r²SCAN+rVV10 gives Gd6RhCl10 (space group P-1) a nearest neighbours (Gd–Rh) of 2.63 Å and a nearest neighbours (Gd–Cl) of 2.67 Å.
r2SCAN gives Gd₄S₁₂Si₃ (space group R3c) a net moment of 0.0 μB per atom.
r2SCAN predicts that Au₂SnY₂ (space group P4/mbm) has a shear modulus of 38.5 GPa, a Young's modulus of 101 GPa, a Poisson ratio of 0.31, a density of 9.78 g/cm³, a hydrostatic bulk modulus of 90.5 GPa and a universal anisotropy index of 0.24.
Stillinger-Weber (force field) gives S₃SeTe₂Zn₆ (space group P3m1) an elastic constant C44 of 26.93 GPa, a Poisson's ratio (Hill average) of 0.341, a longitudinal speed of sound in a polycrystal of 5.487 km/s, a transverse speed of sound in a polycrystal of 2.693 km/s and an elastic Debye temperature of 315.3 K.
r²SCAN+rVV10 predicts that C15 LaOs₂ has a density of 15.14 g/cm³, an energy above competing phases of 65 meV/atom, a cohesive energy of 7.15 eV/atom and a states at Fermi level of 1.06 per eV per atom.
r2SCAN predicts that Hf₂MgZr₂ (space group C2/c) has a plasma frequency of 2.23 eV, a rms Fermi velocity of 2.08 ×10⁵ m/s, a resistivity times mean free path of 22.3 ×10⁻¹⁶ Ω m², a lowest plasma frequency of 2.12 eV, a highest plasma frequency of 2.39 eV and a resistivity times mean free path along best axis of 20.3 ×10⁻¹⁶ Ω m².
r2SCAN gives MnZn₃ (space group P6₃/mmc) a states at the Fermi level of 0.39 per eV per atom.
OFR2 predicts that CrO₈RbS₂ (space group P3̄) (lattice fixed to that of KCrS₂O₈) (remark: doubtful) has a mean electron mass of 9.17 electron masses.
r²SCAN+rVV10 gives TmOI (space group P4/nmm) (remark: 4f levels left out) a gap slope with pressure of 3.4 meV/GPa, a computed gap slope with log volume of -0.10 eV, a computed least direct gap slope with log volume of 2.12 eV and a hydrostatic bulk modulus of 29.6 GPa.
r2SCAN predicts that CuIr₃Sb₄Sr₂ (space group P4̄m2) has a unscreened plasma energy of free electrons of 4.13 eV, a least unscreened plasma energy over polarisations of 2.72 eV, a lowest plasmon of 14.78 eV, a plasmonic quality −ε1/ε2 at 633 nm of 0.44, a sunlight absorbed by an opaque piece of 44 % and a daylight through a 10 nm film of 46 %.
PBEsol+D3 gives ZnO (zinc oxide) (space group F4̄3m) (+3% uniaxial strain parallel to [001]) a volume of 12 Å³ per atom. Experiment gives unstrained ZnO (P63mc) a volume of 11.90 Å³/atom (293 K, diffraction).
r2SCAN gives the (11-20) surface of In4GaAs3Sb2 (space group R3m) (6.6 Å film) a computed smallest direct gap of 0.806 eV.
r²SCAN+rVV10 predicts that H₄O₁₂S₃Sr (space group P1̄) has an elastic constant (C44) of 13.9 GPa, an elastic constant (C55) of 20.7 GPa, an elastic constant (C66) of 37.2 GPa, an elastic constant (C14) of -1.9 GPa, an elastic constant (C15) of 0.6 GPa and an elastic constant (C16) of 1.3 GPa.
r2SCAN predicts that In₃RhY₂ (space group Pmm2) has a plasma frequency of 3.91 eV, a rms Fermi velocity of 5.25 ×10⁵ m/s, a resistivity times mean free path of 18.5 ×10⁻¹⁶ Ω m², a lowest plasma frequency of 2.30 eV, a highest plasma frequency of 5.53 eV and a resistivity times mean free path along best axis of 10.5 ×10⁻¹⁶ Ω m².
r²SCAN+rVV10 predicts that rock-salt TbAs (100) grown on cubic CdTe (100) (remark: this method failed a lab check: work of separation) has a work of separation of 0.59 J/m².
r2SCAN gives BHf₂Ir₆ (space group Fm3̄m) an energy of formation of -0.9 eV per atom.